First-principles data

orthorhombic Sr2OI2 (space group Ibam, orthorhombic) was studied in r²SCAN+D4 (remark: without LO-TO splitting), where its highest optical phonon frequency at Γ equals 454 cm^-1.
Within r²SCAN, triclinic LaAg2CuF8 (space group P-1, triclinic) (remark: has imaginary modes; without LO-TO splitting) is found to have a highest optical phonon frequency at Γ of 524 cm^-1.
monoclinic C4F12O5Sb2 (space group C2/c, monoclinic) was studied in PET-MAD-S 1.6+D3(BJ) (machine-learned potential) (remark: without LO-TO splitting), where its highest optical phonon frequency at Γ equals 1617 cm^-1.
Within r²SCAN+rVV10, β-HfNCl (remark: without LO-TO splitting) is found to have a highest optical phonon frequency at Γ of 635 cm^-1. As measured, HfNCl (R-3m) has a highest zone-centre phonon of 633 cm⁻¹ (Raman spectroscopy).
monoclinic SrCu2(TeO3)2Cl2 (space group P21, monoclinic) was studied in r²SCAN (remark: without LO-TO splitting), where its highest optical phonon frequency at Γ equals 749 cm^-1.
Within r²SCAN, tetragonal Ni2Ag2Zn (space group I4/mmm, tetragonal) (remark: without LO-TO splitting) is found to have a highest optical phonon frequency at Γ of 246 cm^-1.
Within r²SCAN, cubic SrNbOsGa (space group F-43m, cubic) (remark: without LO-TO splitting) is found to have a highest optical phonon frequency at Γ of 215 cm^-1.
Within r²SCAN, Ti3C2N (space group I4/mmm) (remark: without LO-TO splitting) is found to have a highest optical phonon frequency at Γ of 666 cm^-1.